DFT results

r2SCAN meta-GGA run on Cu2AgRh (space group P4/mmm) finished: formation energy from the elements = 0.11 eV atom⁻¹
r2SCAN meta-GGA run on NaBe2F5 (space group C2/c) finished: cell volume per atom = 9.2 Å3/atom
DFT (PBEsol) run on RuNbB3 (space group Cmcm) finished: crystallographic density Dx = 8.10 g/cc, Fermi-level density of states = 0.41 per eV per atom
r2SCAN meta-GGA run on PbK8 (space group R-3) finished: cell volume per atom = 64.8 Å3/atom
DFT (PBE) run on LuCu3S3 (space group C2/m) finished: crystallographic density Dx = 5.93 g/cc, atomization energy per atom = 4.21 eV atom⁻¹ [experiment: LuCu3S3 (trigonal, P-3): density 6.44 g/cm³ (direct density measurement)]
r2SCAN+rVV10 run on MgLi2H4 (space group I4/mmm) finished: cell volume per atom = 10.3 Å3/atom
r2SCAN+rVV10, from the optical spectrum run on Ta2InNaS4 (space group R-3m) finished: intraband plasma frequency = 2.90 eV
r2SCAN+U run on Li2V3O7 (space group R3) finished: formation energy from the elements = -2.38 eV atom⁻¹
r2SCAN meta-GGA run on BaLuPt2 (space group P21/m) finished: magnetization M = 0.00 μB/atom
r2SCAN+rVV10 run on PbRbBr3 (space group R-3) finished: magnetization M = 0.00 μB/atom
r2SCAN meta-GGA run on CrMnCsS2 (space group Cccm) finished: calculated E_gap = 1.31 eV
r2SCAN+rVV10 run on Y2GaS2 (space group P4/nmm) finished: formation energy from the elements = -1.82 eV atom⁻¹
r2SCAN+D4 run on SOCl2·H2O (space group P21) finished: cell volume per atom = 17.1 Å3/atom
DFT (PBEsol) run on PtSeTe (space group P3m1), phosphorus on the tellurium site, site fraction 1/9 finished: N(E) within ~0.4 eV of EF = 0.307 states/eV per atom
r2SCAN+U run on TiMnF7 (space group Imma) finished: crystallographic density Dx = 3.01 g/cc, energy above the convex hull of competing phases = 69 meV per atom
r2SCAN+rVV10 run on ZrSe3 (space group P21/m) finished: cell volume per atom = 24.1 Å3/atom [experiment: volume 23.74 Å³/atom (diffraction)]